PbAgTeF in #129, at 6 gigapascals by r2SCAN (remark: without LO-TO splitting) -> top zone-centre optical mode 258 cm⁻¹
InSbS3 in #31, in the BiSbS3 lattice by rVV10 (remark: doubtful: a control may not isolate what it is meant to, or may not be quite as described; without LO-TO splitting) -> top zone-centre optical mode 325 cm⁻¹
Mg2LaNbO6 in I4/m by MACE-MPA-0 (machine-learned potential) (remark: without LO-TO splitting) -> top zone-centre optical mode 851 cm⁻¹
Ni7V in #225 by MEAM (force field) (remark: without LO-TO splitting) -> top zone-centre optical mode 406 cm⁻¹
chalcopyrite GaCuS2 in #122 by r2SCAN (remark: without LO-TO splitting) -> top zone-centre optical mode 361 cm⁻¹ [observed: highest zone-centre phonon 372 cm⁻¹ (chalcopyrite, Raman spectroscopy)]
InS in #186 by r2SCAN+rVV10 (remark: without LO-TO splitting) -> top zone-centre optical mode 296 cm⁻¹ [observed: InS (Pnnm): highest zone-centre phonon 317.6 cm⁻¹ (single crystal, 300 K, Raman scattering)]
Ge3C in R-3m, +1.6% biaxial strain in the (0001) plane by MACE-MPA-0 (machine-learned potential) (remark: without LO-TO splitting) -> top zone-centre optical mode 498 cm⁻¹
Al4CuPtRh2 in #166 by HSE06 (remark: without LO-TO splitting) -> top zone-centre optical mode 327 cm⁻¹
AlLaSe2 in #31 by PBEsol (remark: without LO-TO splitting) -> top zone-centre optical mode 328 cm⁻¹
AlCuCo2 in #123 by r2SCAN (remark: doubtful: it relaxed to a cell whose proportions differ from the given one's by over 8%; without LO-TO splitting) -> top zone-centre optical mode 338 cm⁻¹
Zn4BeS3Se2 in #119 by PET-MAD-S 1.6 (machine-learned potential) (remark: without LO-TO splitting) -> top zone-centre optical mode 534 cm⁻¹
BiSeI in #11 by SevenNet-0+D3(BJ) (machine-learned potential) (remark: doubtful: it relaxed to a cell whose proportions differ from the given one's by over 8%; without LO-TO splitting) -> top zone-centre optical mode 154 cm⁻¹ [observed: BiSeI (Pnma): highest zone-centre phonon 181 cm⁻¹ (film, Raman)]
MgZn2O3 in I4/mmm, at 4.5 GPa by PBEsol (remark: without LO-TO splitting) -> top zone-centre optical mode 529 cm⁻¹
GaAl4P4Sb in R3m by PBEsol (remark: without LO-TO splitting) -> top zone-centre optical mode 444 cm⁻¹
VCr3B2 in Fmm2, +0.8% uniaxial strain along [001] by r2SCAN (remark: without LO-TO splitting) -> top zone-centre optical mode 686 cm⁻¹
Lu3O4Br in P4/mmm by PBEsol (remark: without LO-TO splitting) -> top zone-centre optical mode 567 cm⁻¹
Co4ZnMgS8 in #216 by r2SCAN (remark: without LO-TO splitting) -> top zone-centre optical mode 429 cm⁻¹
MoNi2Al in P4/mmm by LDA (remark: without LO-TO splitting) -> top zone-centre optical mode 351 cm⁻¹
AlGaTe3 in #9 by r2SCAN+rVV10 (remark: without LO-TO splitting) -> top zone-centre optical mode 350 cm⁻¹
CsBC in #187 by PBEsol (remark: without LO-TO splitting) -> top zone-centre optical mode 744 cm⁻¹
Pb2MgZnSe4 in Pm by PET-OMat-S (machine-learned potential) (remark: without LO-TO splitting) -> top zone-centre optical mode 282 cm⁻¹
Zn3Ca2Ge in #26 by PET-OMat-S (machine-learned potential) (remark: without LO-TO splitting) -> top zone-centre optical mode 203 cm⁻¹
alpha-Na2PtO3 in C2/c by r2SCAN (remark: without LO-TO splitting) -> top zone-centre optical mode 589 cm⁻¹
PtSrGe3 in #107 by r2SCAN (remark: without LO-TO splitting) -> top zone-centre optical mode 223 cm⁻¹